{"formula": "SrSc2S2Se2", "sg": "Cccm", "xc": "r2SCAN meta-GGA", "density [g/cm³]": 3.404, "mean distance to the nearest neighbour [Å]": 2.590, "lattice constant a [Å]": 6.818, "lattice constant b [Å]": 10.76, "lattice constant c [Å]": 10.63, "mean distance from Sr to its 8 nearest neighbours [Å]": 3.215}
{"formula": "Li3(SO3)(OH)", "sg": "P21/m", "xc": "r2SCAN+rVV10", "nearest neighbours (H–O) [Å]": 0.96, "nearest neighbours (S–O) [Å]": 1.53, "nearest neighbours (Li–O) [Å]": 1.84}
{"formula": "LaGaO3", "sg": "I4/mcm", "xc": "r2SCAN meta-GGA", "volume [Å³ per atom]": 12, "measured": "LaGaO3 (Pnma): volume 11.78 Å³/atom (diffraction)"}
{"formula": "MgGa2SiP4", "sg": "I-42m", "xc": "r2SCAN meta-GGA", "static dielectric constant": 11}
{"formula": "NbS4", "sg": "C2/c", "xc": "r2SCAN+rVV10 with HSE06 band edges", "p type limit above valence band [eV]": -1.29}
{"formula": "Fr2RaZn3F12", "sg": "R-3m", "xc": "HSE06 hybrid DFT", "calculated band gap [eV]": 0.0}
{"formula": "Ca2HFBr2", "sg": "P-4m2", "xc": "r2SCAN meta-GGA", "calculated band gap [eV]": 4.8}
{"formula": "FeRhAl2", "sg": "P4/mmm", "xc": "r2SCAN meta-GGA", "electrons per atom (filled shells, Fe 3d)": 6.9, "band centre from the Fermi level (filled shells, Fe 3d) [eV]": -2.32, "electrons per atom (filled shells, Rh 4d)": 8.5, "band centre from the Fermi level (filled shells, Rh 4d) [eV]": -3.31, "electrons per atom (filled shells, Al 3p)": 2.2, "band centre from the Fermi level (filled shells, Al 3p) [eV]": -4.25}
{"formula": "AgHg2AlSe4", "sg": "I-42m", "xc": "r2SCAN + spin-orbit coupling", "remark": "The undoped crystal's own electrons and holes change the coefficient by 10 μV/K or more up to 10¹⁹ per cm³ at 600 K and up to 10²⁰ at 900 K, and the second set's often at heavier doping and lower temperature too. Those values, of which some even have their sign reversed, hang on the gap, and on giving electrons and holes the same relaxation time. r2SCAN usually makes a gap too narrow. HSE06 gives these bands a gap of 0.93 eV", "undoped conductivity over relaxation time (300 K) [×10¹⁸ per Ω m s]": 0.00080, "undoped conductivity over relaxation time (600 K) [×10¹⁸ per Ω m s]": 0.12, "undoped conductivity over relaxation time (900 K) [×10¹⁸ per Ω m s]": 0.76}
{"formula": "Ce2Co4GeP3", "sg": "P-4m2", "xc": "r2SCAN meta-GGA", "volume [Å³ per atom]": 15}
{"formula": "La3Ga5O12", "sg": "Ia-3d", "case": "at 300 K", "xc": "r2SCAN meta-GGA", "isotopically pure lattice thermal conductivity [W/(m K)]": 7.0, "isochoric heat capacity [MJ/(m³ K)]": 2.57, "heat capacity weighted anharmonic linewidth percent of frequency": 1.9, "cubic forces at classical thermal displacements percent of harmonic": 16}
{"formula": "Pd5Pt4In4", "sg": "I4/m", "xc": "r2SCAN meta-GGA", "electrons per atom (filled shells, In 5p)": 2.0, "band centre from the Fermi level (filled shells, In 5p) [eV]": -4.17}
{"formula": "LuCoC2", "sg": "Amm2", "xc": "r2SCAN meta-GGA", "quadrupole coupling size (Co) [MHz]": 77.3, "highest NQR line (Co) [MHz]": 16.5, "field gradient Vzz (C) [×10²¹ V/m²]": -2.62, "field gradient's asymmetry (C)": 0.89}
{"formula": "HfTa6Sn6", "sg": "P6/mmm", "xc": "r2SCAN meta-GGA", "states at the Fermi level [per eV per atom]": 0.39}
{"formula": "BaSrSi", "sg": "Pnma", "xc": "r2SCAN meta-GGA", "nearest neighbours (Sr–Si) [Å]": 3.23, "nearest neighbours (Ba–Si) [Å]": 3.39}
{"formula": "Co2FeGe", "sg": "P4/mmm", "xc": "r2SCAN meta-GGA", "magnetic moment [μB per atom]": 1.5, "measured": "Co2FeGe (full-Heusler, Fm-3m): saturation moment per atom 1.385 μB"}